First-principles data

| Compound | Symmetry | Case | Theory | Remark | Result | experimental value |
|---|---|---|---|---|---|---|
| orthorhombic BaPdS2 | Cmcm | conduction electrons | r2SCAN+SOC | The undoped crystal's own electrons and holes change the coefficient by 10 μV/K or more up to 10¹⁹ per cm³ at 600 K and up to 10²⁰ at 900 K, and the second set's often at heavier doping and lower temperature too. Those values hang on the gap, and on giving electrons and holes the same relaxation time. r2SCAN usually makes a gap too narrow. HSE06 gives these bands a gap of 1.19 eV | (S²σ/τ)_max at room temperature subject to abs(S) ≥ 100 μV/K 15 ×10¹⁰ W/(m K² s) | - |
| orthorhombic Ba3Cu2O5 | Immm | temp. 300 K | r2SCAN meta-GGA | - | phonon frequency below which 50% of the heat is carried 52 cm^-1; phonon frequency below which 90% of the heat is carried 177 cm^-1 | - |
| hexagonal Sc8Se | P-62m | (11-20) surface plane, top layer half a layer of Sc, then Sc2Se | r2SCAN meta-GGA | - | WF 3.24 eV | - |
| Zr2Si on Si(001), with segregated Li | - | - | r2SCAN with HSE06 band edges | this method failed its lab check | Schottky barrier to the conduction band 0.34 eV; Schottky barrier to the valence band 0.78 eV | - |
| β-gallium oxide | C2/m | Co_Ga, Wyckoff site 4i, x = 0.34, y = 0, z = 0.19 | r2SCAN with HSE06 band edges | - | donor level (1+/0) above Ev 1.41 eV; donor ionization energy (1+/0) 2.77 eV; acceptor ionization energy (0/1-) 3.20 eV; acceptor level (0/1-) below Ec 0.98 eV | - |
| monoclinic RhPd2Sn4 | C2/m | - | r2SCAN meta-GGA | - | average atomic basin volume of rhodium from Bader analysis 19.8 Å3; average atomic basin volume of palladium from Bader analysis 20.0 Å3; average atomic basin volume of tin from Bader analysis 21.2 Å3 | - |
| monoclinic Rh2ZnAl8 | C2/m | - | r2SCAN meta-GGA | - | average atomic basin volume of rhodium from Bader analysis 33.0 Å3; average atomic basin volume of zinc from Bader analysis 19.9 Å3 | - |
| Y2Ir3ZnGa4 | P-4m2 | - | r2SCAN meta-GGA | - | average atomic basin volume of yttrium from Bader analysis 15.3 Å3; average atomic basin volume of iridium from Bader analysis 25.1 Å3; average atomic basin volume of zinc from Bader analysis 14.3 Å3; average atomic basin volume of gallium from Bader analysis 14.6 Å3 | - |
| Zn2SnO4(100) [Imma] [spinel (110)] on top of BP(110) [F-43m] | - | - | r2SCAN+rVV10 with HSE06 band edges | - | valence band offset (film relative to the substrate) -2.25 eV; conduction band offset (film relative to the substrate) -1.39 eV | - |
| tetragonal BaZn4 | I4/mmm | - | r2SCAN meta-GGA | - | interband contribution to ε2 at 0.5 eV 47; interband contribution to ε2 at 0.75 eV 32; interband contribution to ε2 at 1 eV 38; interband contribution to ε2 at 1.25 eV 32; interband contribution to ε2 at 1.5 eV 25; interband contribution to ε2 at 2 eV 18 | - |
| V3WMo3 | P21/m | - | r2SCAN meta-GGA | - | principal component of the electric field gradient at the tungsten site -1.43 ×10²¹ V/m²; quadrupole asymmetry parameter for tungsten 0.97 | - |
| TaRu3 | P-6m2 | - | r2SCAN meta-GGA | - | electron-phonon coupling strength 1.15; partial λ of the lowest three phonon branches relative to λ_tot 59 %; Tc 8.3 K; anisotropic superconducting transition temperature 8.6 K; McMillan superconducting critical temperature 8.4 K; critical temperature Tc estimated with the Allen–Dynes equation 9.1 K | - |
| monoclinic BaNb3O7N | Cm | - | r2SCAN meta-GGA | - | calculated minimum direct band gap 1.83 eV | - |
| monoclinic Ag2CdSiSe2S2 | C2 | - | HSE06 hybrid DFT | - | calculated minimum direct band gap 1.85 eV | - |
| rhombohedral Ca2CdTeO6 | R3 | - | GGA-PBEsol | - | lowest zone-center optical phonon frequency (negative if imaginary) 120.6 cm^-1; ε∞ (isotropic average) 4.231; static refractive index n(0) averaged over directions 2.057; Δn (ne − no) -0.019 | - |
| Th2RuSe | R-3m | - | r2SCAN+rVV10 | - | avg. Im ε_inter for λ from 800 to 2500 nm 22 | - |
| 4H-AlN | P63mc | N on Al's site, site 2a at 0 0 0, in the growth that favours it most | r2SCAN with HSE06 band edges | further charges may be stable | energy of formation for net charge +2 with the electron chemical potential at the VBM 5.51 eV; energy of formation for net charge +1 with the electron chemical potential at the VBM 6.88 eV; energy of formation for net charge 0 with the electron chemical potential at the VBM 9.23 eV; energy of formation for net charge -1 with the electron chemical potential at the VBM 12.07 eV; energy of formation for net charge -2 with the electron chemical potential at the VBM 15.95 eV | - |
| BaSrZn2Si2 | P-3m1 | - | HSE06 hybrid DFT | - | elastic modulus C44 35.41 GPa; Voigt-Reuss-Hill Poisson ratio ν_VRH 0.182; polycrystalline longitudinal elastic wave velocity vl 4.795 km s⁻¹; polycrystalline shear wave velocity 2.990 km s⁻¹; Debye temperature from elastic constants 332.9 K | - |
| TaWMo | - | thin (100)-oriented layer, ≈13 Å thick, Mo → Co substitution at the outermost Mo sites | GGA-PBEsol | - | mean distance to the closest neighbouring atom 2.644 Å; thickness between the outermost atoms 10.85 Å; minimum distance d_min from a substitution site to any atom in the rest of the slab 2.483 Å | - |
| hexagonal TaNb2AlB8 | P6/mmm | - | r2SCAN meta-GGA | - | cell volume per atom 9.1 Å^3/atom | - |
| C2H8Cl5Hg2N | P21/c | - | r2SCAN+rVV10 | - | electron effective mass m* along a direction tilted 16° from the reciprocal axis a* 0.60 m0; electron mass 16° off the c-axis 0.82 m0; electron m* (∥ b) 1.0 m0 | - |
| orthorhombic La4RhSe3 | Cmmm | - | r2SCAN+rVV10 | - | average atomic basin volume of lanthanum from Bader analysis 23.2 Å3; average atomic basin volume of rhodium from Bader analysis 32.9 Å3; average atomic basin volume of selenium from Bader analysis 33.0 Å3 | - |
| monoclinic Li2SO4·H2O | P2_1 | - | HSE06 hybrid DFT | - | calculated minimum direct band gap 7.70 eV; calculated SOC-corrected band gap 7.70 eV | - |
| LaF3 | P63cm | - | r2SCAN meta-GGA | - | mh (∥ ab) 9.3 m0; hole mass parallel to the c-axis 1.0 m0 | - |
| rhombohedral Sr3Ir7Zn2 | R-3m | - | r2SCAN meta-GGA | - | Fermi-level DOS projected onto Sr 4d orbitals (per eV per Sr atom) 0.095; Fermi-level DOS projected onto Ir 5d orbitals (per eV per Ir atom) 0.99; Fermi-level DOS projected onto Zn 3d orbitals (per eV per Zn atom) 0.020 | - |
| F | Fmmm | at 2 GPa | r2SCAN+D3(BJ) | - | lowest zone-center optical phonon frequency (negative if imaginary) -81.04 cm^-1 | - |
| ZrCoSi2 | Immm | - | r2SCAN meta-GGA | - | average atomic basin volume of zirconium from Bader analysis 13.5 Å3; average atomic basin volume of cobalt from Bader analysis 14.3 Å3; average atomic basin volume of silicon from Bader analysis 15.2 Å3 | - |
| tetragonal CaCuPtSi2 | I-4m2 | (001) plane strained biaxially by -1.2% | r2SCAN meta-GGA | - | lowest zone-center optical phonon frequency (negative if imaginary) 107.3 cm^-1 | - |
| Ba2In2O5 | C2/c | - | HSE06 hybrid DFT | - | calculated minimum direct band gap 2.07 eV; calculated SOC-corrected band gap 2.07 eV | Ba2In2O5 (Ima2): optical gap 2.94 eV (at an unstated temperature, by diffuse reflectance spectroscopy, on a polycrystal) |
| WSe2(0001) [P6_3/mmc] covered by Li3P(10-10) [P6_3/mmc] | - | - | r2SCAN+rVV10 | - | work per unit area to separate the interface into two free surfaces 0.292 J m⁻²; minimum interfacial distance 2.68 Å; interface dipole (ID) -0.794 eV | - |
| orthorhombic CuGa3P2S2 | Pmc2_1 | - | HSE06 hybrid DFT | - | formation enthalpy -0.61 eV atom⁻¹ | - |
| orthorhombic Ba5P2OS | Cmc2_1 | - | r2SCAN+rVV10 and r2SCAN | - | mean polar LO phonon energy 27 meV | - |